First-principles data

| compound | space group | system | experiment | functional | remark | calculated band gap Eg [eV] |
|---|---|---|---|---|---|---|
| triclinic C15H13N3O2 | P-1 | - | - | HSE06 | - | 3.99 |
| orthorhombic ZrCuAl intermetallic | Imma | - | - | optB88-vdW | - | 0.00 |
| Hf6Sb2As | P-62m | - | - | r²SCAN | - | 0.00 |
| orthorhombic yttrium indium sulfide (YInS3) | Ama2 | - | - | r2SCAN+rVV10 | - | 2.43 |
| HfAgZn | - | (100) film, about 8 Å thick (on the ordered crystal's own axes), with Cu for the outermost Ag | - | PBEsol | - | 0.00 |
| Sr3IrIn3Ge2 | P-62m | - | - | HSE06 | - | 0.00 |
| orthorhombic ordered Hg0.75Zn0.25Te | Amm2 | at 1 gigapascals | - | HSE12 | - | 0.70 |
| antifluorite magnesium stannide | - | based on the r2SCAN crystal structure | band gap = 0.33 eV (C1) | G0W0 from r2SCAN | - | 0.45 |
| In3Al2PAs4 | Imm2 | - | - | HSE12 | - | 1.66 |
| orthorhombic rubidium potassium zinc telluride (RbKZn3Te4) | Ima2 | - | - | r2SCAN+rVV10 | - | 2.05 |
| tetragonal PtAgIn4 intermetallic | P4/mmm | - | - | r²SCAN | - | 0.00 |
| Zn2NI | Pnma | - | - | DD-r2SCANH with spin-orbit coupling | - | 3.30 |
| Hf0.05Ti0.95O2 | Pbca | statistically disordered mixed crystal | - | HSE06 | - | 3.91 |
| ε-gallium selenide | - | - | band gap = 1.98 eV (modulated reflectance at room temperature) | r2SCAN+rVV10 | - | 1.43 |
| SrAg3Se3 | R-3 | - | - | HSE06 | - | 0.00 |
| CmAs | Fm-3m | - | - | LDA | - | 0.00 |
| orthorhombic lanthanum silver indium selenide (La2AgInSe5) | Pnma | - | - | HSE06 | - | 1.49 |
| monoclinic GaPO4·H2O | C2/c | - | - | HSE06 | - | 6.39 |
| monoclinic Ba2Bi2O2S3 | C2/m | - | - | HSE06 | - | 2.26 |
| rhombohedral scandium titanium iron oxide (ScTi2FeO6) | R3 | - | - | HSE06 | doubtful | 0.92 |
| monoclinic nickel gold indium oxide (NiAu2InO6) | C2/c | - | - | HSE06 | - | 2.24 |
| orthorhombic Ga2MgN4Si | Pmm2 | - | - | TASK | - | 2.69 |
| La8Ir5Cu | I-4 | - | - | r²SCAN | - | 0.00 |
| Bi4Ti3O12 | Pc | - | Bi4Ti3O12 (phase not stated): band gap = 3.1 eV | DD-RSH-CAM with spin-orbit coupling | - | 3.99 |